Simulation summary

As2 Ba2 Ca1 Cd2 Mg1 Sb2 (space group Cm, monoclinic) by DFT-r2SCAN => volume 29.9 Å³ per atom
praseodymium ytterbium selenide (PrYbSe$_3$) (space group Cmcm, orthorhombic) by r²SCAN+rVV10 (remark: 4f moments left out) => log moment slope with log volume -0.46, hydrostatic bulk modulus 64.8 GPa
FePdNi$_2$Pt intermetallic (space group P1, triclinic) by EAM (force field) => bulk modulus 184 GPa
TmMgAgAs2 (space group P3m1), carriers: holes by full matrix elements in PBEsol, on HSE06's bands => hole mobility from full matrix elements 210 cm²/(V s)
cadmium zinc telluride (CdZn$_2$Te$_3$) (space group Cc, monoclinic), Te$_{\mathrm{Cd}}$ by DFT-HSE06 => transition level above valence band (-1/-2) 1.50 eV, transition level below conduction band (-1/-2) 0.51 eV
scandium aluminum gallium nitride (Sc$_2$AlGaN$_4$) (space group C2/m, monoclinic), (001) in-plane biaxial strain of +2.4%, no out-of-plane cell relaxation by DFT-PBEsol => static dielectric constant 49.3
titanium palladium antimonide (Ti$_6$PdSb$_2$) (space group P$\bar{6}$2m, hexagonal) by LAK => density of states within about 0.2 eV of the Fermi level 0.747 states/eV per atom
MgHf6B8C3 (space group P-3m1) by r²SCAN+rVV10 => bulk modulus 219 GPa
lead cadmium selenide (Pb$_5$CdSe$_6$) (space group C2/m, monoclinic), (0 1 0) slab, 19.1 Å thick layer by DFT-PBEsol => surface energy 0.43 J/m²
C14H15ClN2OPd (space group P-1) by r²SCAN+rVV10 => electron density of states mass 7.4 m_e, effective density of conduction states at 300 K 5.1e+20 per cm³, distance to the next conduction band 0.14 eV, hole mass 32 m_e, hole density of states mass 12 m_e, effective density of valence states at 300 K 1.1e+21 per cm³
ScMn4Ge6 (space group I-42m) by DFT-r2SCAN => volume 16.1 Å³ per atom
HfRuRhGa intermetallic (space group F$\bar{4}$3m, cubic) by DFT-r2SCAN => bulk modulus 216 GPa
barium terbium niobium oxide (Ba$_2$TbNbO$_6$) (space group I4/m, tetragonal) by revPBE => static dielectric constant 67.2; vs measured: Ba(Tb0.5Nb0.5)O3 (alloy, perovskite): static permittivity = 39 (ceramic, at microwave frequencies)
Cr$_2$CoNi intermetallic (space group Pmmm, orthorhombic) by DFT-r2SCAN => mean interband ε2 from 800 to 2500 nm 46
Y$_3$Pd$_2$ intermetallic (space group R$\bar{3}$, rhombohedral), (10$\bar{1}$1) slab by RPBE => adsorption energy of H by RPBE -0.885 eV, adsorption energy of CO by RPBE -2.53 eV, adsorption energy of H less that of CO by RPBE 1.65 eV
V$_2$O$_5$ (vanadium pentoxide) (space group P$\bar{1}$, triclinic) by DFT-r2SCAN => volume 13.6 Å³ per atom; vs measured: V2O5 (Pmmn): volume = 12.80 Å³/atom (292 K, diffraction)
Ag2HgGeS3Se (space group Cm), (010) surface, 7.9 Å film by HISS+SOC => surface ionization energy 7.14 eV
Ba2 Ge1 Se4 (space group P2$_1$/m, monoclinic), hole transport by r²SCAN + spin-orbit coupling => Seebeck coefficient at 900 K (doping 1e+18 per cm³) 657 μV/K, Seebeck coefficient at 900 K (doping 1e+19 per cm³) 459 μV/K, Seebeck coefficient at 900 K (doping 1e+20 per cm³) 264 μV/K, Seebeck coefficient at 900 K (doping 1e+21 per cm³) 95 μV/K
I2 O2 Pb2 Zn1 (space group C2/m, monoclinic) by r²SCAN+rVV10 => hole mass (harmonic mean over directions) 0.884 m_e
Cs5AuBi2 (space group R-3m) by r²SCAN+rVV10 => distance to the next valence band 0.29 eV
Ni3PtSi4 (space group P21/m), at 300 K by DFT-r2SCAN => frequency below which heat is carried (50%) 56 cm-1, frequency below which heat is carried (90%) 130 cm-1
cubic hafnium pyrovanadate (space group Pa$\bar{3}$, cubic), Sc$_{\mathrm{Hf}}$, 1 out of 4 by DFT-PBEsol => substitution energy 2.83 eV
lanthanum bismuth oxide (LaBiO$_4$) (space group C2/c, monoclinic), neutral Vac$_{\mathrm{Bi}}$, bismuth-rich environment by DFT-r2SCAN => unrelaxed formation energy 11.23 eV, change of net moment 1 μB
SnWO$_4$ (tin tungstate) (space group Cmmm, orthorhombic) by DFT-r2SCAN => mean Bader charge (Sn) 2.58 e, mean Bader charge (W) 2.43 e, mean Bader charge (O) -1.25 e
CaGa$_2$Se$_4$ (calcium selenogallate) (space group Fddd, orthorhombic), Ga$_{\mathrm{i}}$, growth conditions most conducive to defect formation by r²SCAN with HSE06 band edges (remark: further charges may be stable) => formation energy with Fermi level in mid gap 1.52 eV
Mg5ZnCl12 (space group C2/m) by DFT-HSE06 => theoretical band gap with spin-orbit coupling 6.50 eV
Br2 I4 Sn3 (space group Fddd, orthorhombic) by r²SCAN+rVV10 => theoretical band gap 2.12 eV
Ca3Al5 (space group Cmcm) by DFT-r2SCAN => absorption of a small sphere in water (400 to 700 nm) 13 μm²/μm³, absorption of a small sphere in water (700 to 1350 nm) 4.5 μm²/μm³
rubidium cerium zinc bromide (RbCeZn$_2$Br$_8$) (space group R$\bar{3}$, rhombohedral) by r²SCAN+U => quadrupole coupling size (Zn) 12.7 MHz, highest NQR line (Zn) 3.82 MHz
GaP$_{0.625}$As$_{0.375}$/Ga$_{0.875}$Al$_{0.125}$As heterojunction, strained to GaAs (001) by HSE06 + spin-orbit coupling => electron barrier from the first layer into the second -0.150 eV, hole barrier from the first layer into the second -0.092 eV, theoretical first layer's gap 1.682 eV, theoretical second layer's gap 1.439 eV
rhodium iridium sulfide (Rh$_2$IrS$_4$) (space group C2/m, monoclinic), (0 0 1) slab by r²SCAN+rVV10 => surface energy 1.33 J/m²
strontium hafnium zirconium arsenide (Sr$_2$HfZrAs$_4$) (space group P2/m, monoclinic) by DFT-r2SCAN => elastic constant (C46) 20.8 GPa